Ruddlesden-Popper Sr2TiO4 (I4/mmm, no. 139), at 4 GPa by DFT (PBEsol) => change in volume -2.668 %
C2 O4 Pb1 (P-1, no. 2), ultrathin sheet, 1 layer by rev-vdW-DF2 => cleavage energy 0.50 J/m2
HgTl2O (R-3m) by HSE06+D3 => calculated least direct gap 0.15 eV, density 11.03 g/cm³
LaEuAl2O6 (R32) by DFT (PBE) => largest atomic moment 6.12 μB, magnetisation 0.64 T, size of the spin polarisation at Fermi level 100 %, lead of parallel spins over the best other order 55 meV per magnetic atom
Be1 Se2 Zn1 (R3m, no. 160), +1% biaxial strain in the (0001) plane by DFT (PBEsol) => lattice constant a 3.848 Å, lattice constant c 18.65 Å, density 4.840 g/cm³, mean distance to the nearest neighbour 2.286 Å, shortest distance from Zn to its first shell of neighbours 2.403 Å, longest distance from Zn to its first shell of neighbours 2.430 Å
Y2GeCl2 (R-3m), temperature: 600, bands: hse06, doping: 20 by r2SCAN's bands fitted to HSE06's (with spin-orbit coupling) => band gap of the bands used, in HSE06 with spin-orbit coupling, negative for an overlap 0.45 eV
AlBNP (P3m1), +1% uniaxial strain along [11-20], other dimensions held by DFT-LDA => electron effective mass 0.43 m_e
B2 MgAg (Pm-3m), at 2.5 GPa by DFT-LDA => volume 16.5 Å³/atom [experimental value: MgAg (Pm-3m) at ambient pressure: volume 17.64 Å³/atom (diffraction)]